With r2SCAN, we obtain for Cd1 O6 Pt3 (Cmmm, #65) a lowest zone-center optical phonon frequency (negative if imaginary) of 105.8 cm-1, an average linear CTE at room temperature of 4.918 ppm/°C, a thermodynamic Grüneisen parameter γ_th at room temperature of 1.247, a heat capacity at room temperature under constant pressure of 184.9 J/(mol K) and an entropy at 298.15 K of 186.9 J/(mol K).
Calculations on lead titanate (PbTiO3) (P2₁/m, #11) with PBEsol yield a lowest zone-center optical phonon frequency (negative if imaginary) of 44.60 cm-1, an average linear CTE at room temperature of 15.75 ppm/°C, a thermodynamic Grüneisen parameter γ_th at room temperature of 0.790, a heat capacity at room temperature under constant pressure of 100.70 J/(mol K) and an entropy at 298.15 K of 126.95 J/(mol K). Experiment gives PbTiO3 (macedonite, P4mm) a heat capacity of 104.4 J/(mol K) (298.15 K) and a standard entropy of 111.9 J/(mol K) (298.15 K). Experiment gives PbTiO3 (perovskite, P4mm) a linear thermal expansion coefficient of -6 10⁻⁶/K (ceramic).
With PET-OMAD-S (machine-learned potential), we obtain for ordered Ge₀.₂Si₀.₈C (Imm2, #44) a lowest zone-center optical phonon frequency (negative if imaginary) of 186.7 cm-1, an average linear CTE at room temperature of 2.540 ppm/°C, a thermodynamic Grüneisen parameter γ_th at room temperature of 0.701, a heat capacity at room temperature under constant pressure of 28.74 J/(mol K) and an entropy at 298.15 K of 20.28 J/(mol K).
Calculations on Ge1 Ru2 Ti1 (P4/mmm, #123) with PET-OMAD-S (machine-learned potential) yield a lowest zone-center optical phonon frequency (negative if imaginary) of 151.3 cm-1, an average linear CTE at room temperature of 8.387 ppm/°C, a linear thermal expansivity normal to the c-axis at room temperature of 7.437 ppm/°C, a linear thermal expansion coefficient parallel to the c axis at room temperature of 10.29 ppm/°C, a thermodynamic Grüneisen parameter γ_th at room temperature of 1.991 and a heat capacity at room temperature under constant pressure of 93.24 J/(mol K).
Calculations on dihafnium sulfide (Hf2S) (P6₃/mmc, #194) with r2SCAN yield a lowest zone-center optical phonon frequency (negative if imaginary) of 79.10 cm-1, an average linear CTE at room temperature of 6.589 ppm/°C, a linear thermal expansivity normal to the c-axis at room temperature of 5.481 ppm/°C, a linear thermal expansion coefficient parallel to the c axis at room temperature of 8.806 ppm/°C, a thermodynamic Grüneisen parameter γ_th at room temperature of 1.388 and a heat capacity at room temperature under constant pressure of 70.83 J/(mol K).
Calculations on B1 La1 N1 Ni1 (P4/nmm, #129) with PBEsol yield a lowest zone-center optical phonon frequency (negative if imaginary) of 120.1 cm-1, an average linear CTE at room temperature of 8.693 ppm/°C, a thermodynamic Grüneisen parameter γ_th at room temperature of 1.634, a heat capacity at room temperature under constant pressure of 82.00 J/(mol K) and an entropy at 298.15 K of 89.72 J/(mol K).
With PET-OMAD-S (machine-learned potential), we obtain for AgAl3 (Cmcm) a lowest zone-center optical phonon frequency (negative if imaginary) of 69.66 cm-1, an average linear CTE at room temperature of 19.42 ppm/°C, a thermodynamic Grüneisen parameter γ_th at room temperature of 2.182, a heat capacity at room temperature under constant pressure of 96.52 J/(mol K) and an entropy at 298.15 K of 128.20 J/(mol K).
With PBEsol, we obtain for N1 Sn1 V3 (Pm-3m, #221) a lowest zone-center optical phonon frequency (negative if imaginary) of 178.0 cm-1, an average linear CTE at room temperature of 8.539 ppm/°C, a thermodynamic Grüneisen parameter γ_th at room temperature of 1.919, a heat capacity at room temperature under constant pressure of 112.25 J/(mol K) and an entropy at 298.15 K of 134.35 J/(mol K).
With PBEsol, we obtain for platinum diselenide (PtSe2) (Fd-3m, #227) a lowest zone-center optical phonon frequency (negative if imaginary) of 66.87 cm-1, an average linear CTE at room temperature of 3.559 ppm/°C, a thermodynamic Grüneisen parameter γ_th at room temperature of 0.279, a heat capacity at room temperature under constant pressure of 70.71 J/(mol K) and an entropy at 298.15 K of 102.63 J/(mol K). Measurements on PtSe2 (Cd(OH)2 type, P-3m1) find a linear thermal expansion coefficient of 5.7 10⁻⁶/K (powder, along a, 293 to 1219 K, high-temperature X-ray diffraction).
With PBEsol, we obtain for F6 Na1 Rh1 Tl2 (Fm-3m, #225) a lowest zone-center optical phonon frequency (negative if imaginary) of 38.14 cm-1, an average linear CTE at room temperature of 33.52 ppm/°C, a thermodynamic Grüneisen parameter γ_th at room temperature of 2.098, a heat capacity at room temperature under constant pressure of 235.2 J/(mol K) and an entropy at 298.15 K of 354.5 J/(mol K).
With PET-OMAD-S (machine-learned potential), we obtain for B4 Nb1 (P6₃/mmc, #194) a lowest zone-center optical phonon frequency (negative if imaginary) of 101.6 cm-1, an average linear CTE at room temperature of 5.761 ppm/°C, a thermodynamic Grüneisen parameter γ_th at room temperature of 1.294, a heat capacity at room temperature under constant pressure of 77.95 J/(mol K) and an entropy at 298.15 K of 56.95 J/(mol K).
With r2SCAN, we obtain for orthorhombic calcium fluoride (CaF2) a lowest zone-center optical phonon frequency (negative if imaginary) of 88.17 cm-1, an average linear CTE at room temperature of 18.55 ppm/°C, a thermodynamic Grüneisen parameter γ_th at room temperature of 1.656, a heat capacity at room temperature under constant pressure of 66.87 J/(mol K) and an entropy at 298.15 K of 69.81 J/(mol K). In the lab, CaF2 (Fm-3m) shows a linear thermal expansion coefficient of 19.6 10⁻⁶/K (295 K), a Grüneisen parameter of 1.89 (345 K) and a heat capacity of 66.6 J/(mol K). In the lab, CaF2 (fluorite, Fm-3m) shows a standard entropy of 68.87 J/(mol K) (298.15 K).
Calculations on La3ScO (Pm-3m) with r2SCAN yield a lowest zone-center optical phonon frequency (negative if imaginary) of 85.77 cm-1, an average linear CTE at room temperature of 10.48 ppm/°C, a thermodynamic Grüneisen parameter γ_th at room temperature of 1.215, a heat capacity at room temperature under constant pressure of 123.25 J/(mol K) and an entropy at 298.15 K of 200.60 J/(mol K).
With r2SCAN, we obtain for LaVO4 (Pban) a lowest zone-center optical phonon frequency (negative if imaginary) of 93.20 cm-1, a heat capacity at room temperature under constant pressure of 114.18 J/(mol K) and an entropy at 298.15 K of 122.04 J/(mol K).
Calculations on Al5 In1 N6 (R3, #146) with PBEsol yield a lowest zone-center optical phonon frequency (negative if imaginary) of 154.0 cm-1, an average linear CTE at room temperature of 3.184 ppm/°C, a thermodynamic Grüneisen parameter γ_th at room temperature of 0.754, a heat capacity at room temperature under constant pressure of 193.9 J/(mol K) and an entropy at 298.15 K of 148.2 J/(mol K).
With r2SCAN, we obtain for Ca1 Cu1 P1 (P6₃/mmc, #194) a lowest zone-center optical phonon frequency (negative if imaginary) of 107.9 cm-1, an average linear CTE at room temperature of 12.85 ppm/°C, a thermodynamic Grüneisen parameter γ_th at room temperature of 1.426, a heat capacity at room temperature under constant pressure of 70.20 J/(mol K) and an entropy at 298.15 K of 87.87 J/(mol K).
Calculations on ordered Hf₀.₅Zr₀.₅O₂ (Pmn2₁, #31) with PBEsol yield a lowest zone-center optical phonon frequency (negative if imaginary) of 90.05 cm-1, an average linear CTE at room temperature of 8.428 ppm/°C, a thermodynamic Grüneisen parameter γ_th at room temperature of 2.034, a heat capacity at room temperature under constant pressure of 56.61 J/(mol K) and an entropy at 298.15 K of 52.59 J/(mol K).
With PBEsol, we obtain for cesium bromide (CsBr) (P6₃/mmc, #194) (started as P63/mmc) a lowest zone-center optical phonon frequency (negative if imaginary) of 47.39 cm-1, an average linear CTE at room temperature of 39.76 ppm/°C, a linear thermal expansivity normal to the c-axis at room temperature of 38.73 ppm/°C, a linear thermal expansion coefficient parallel to the c axis at room temperature of 41.81 ppm/°C, a thermodynamic Grüneisen parameter γ_th at room temperature of 1.638 and a heat capacity at room temperature under constant pressure of 52.42 J/(mol K). When CsBr (CsCl structure, Pm-3m) is measured, the heat capacity is 51.8 J/(mol K) (300 K). When CsBr (Pm-3m) is measured, the linear thermal expansion coefficient is 47.9 10⁻⁶/K (293 to 323 K) and the Grüneisen parameter is 2 (283 K). When CsBr (cubic, Pm-3m) is measured, the linear thermal expansion coefficient is 48 10⁻⁶/K (single crystal) and the linear thermal expansion coefficient is 47 10⁻⁶/K (273 K).
Calculations on F3 N1 Sr3 (Pm-3m, #221) with PBEsol yield a lowest zone-center optical phonon frequency (negative if imaginary) of 82.36 cm-1, an average linear CTE at room temperature of 14.32 ppm/°C, a thermodynamic Grüneisen parameter γ_th at room temperature of 1.399, a heat capacity at room temperature under constant pressure of 163.52 J/(mol K), an entropy at 298.15 K of 218.12 J/(mol K) and a birefringence Δn (n_e − n_o) of 0.000.
With r2SCAN, we obtain for ordered Mg₀.₂Cd₀.₈Se (I-4m2, #119) a lowest zone-center optical phonon frequency (negative if imaginary) of 35.09 cm-1, an average linear CTE at room temperature of 3.748 ppm/°C, a thermodynamic Grüneisen parameter γ_th at room temperature of 0.417, a heat capacity at room temperature under constant pressure of 47.76 J/(mol K) and an entropy at 298.15 K of 83.04 J/(mol K).
Calculations on half-Heusler VCoSn with r2SCAN yield a lowest zone-center optical phonon frequency (negative if imaginary) of 229.4 cm-1, an average linear CTE at room temperature of 7.816 ppm/°C, a thermodynamic Grüneisen parameter γ_th at room temperature of 1.621, a heat capacity at room temperature under constant pressure of 69.06 J/(mol K) and an entropy at 298.15 K of 84.33 J/(mol K).
With r2SCAN, we obtain for La3 O1 Sn1 (Pm-3m, #221) a lowest zone-center optical phonon frequency (negative if imaginary) of 97.02 cm-1, an average linear CTE at room temperature of 12.87 ppm/°C, a thermodynamic Grüneisen parameter γ_th at room temperature of 1.857, a heat capacity at room temperature under constant pressure of 124.30 J/(mol K) and an entropy at 298.15 K of 208.55 J/(mol K).
Calculations on Al5 Ni1 (P4/mmm, #123) with PBEsol yield a lowest zone-center optical phonon frequency (negative if imaginary) of 77.29 cm-1, an average linear CTE at room temperature of 16.58 ppm/°C, a thermodynamic Grüneisen parameter γ_th at room temperature of 1.918, a heat capacity at room temperature under constant pressure of 140.76 J/(mol K) and an entropy at 298.15 K of 156.90 J/(mol K).
With PET-OMAD-S (machine-learned potential), we obtain for TiPtSi (P63mc) a lowest zone-center optical phonon frequency (negative if imaginary) of 94.79 cm-1, an average linear CTE at room temperature of 5.845 ppm/°C, a thermodynamic Grüneisen parameter γ_th at room temperature of 1.127, a heat capacity at room temperature under constant pressure of 67.89 J/(mol K) and an entropy at 298.15 K of 88.53 J/(mol K).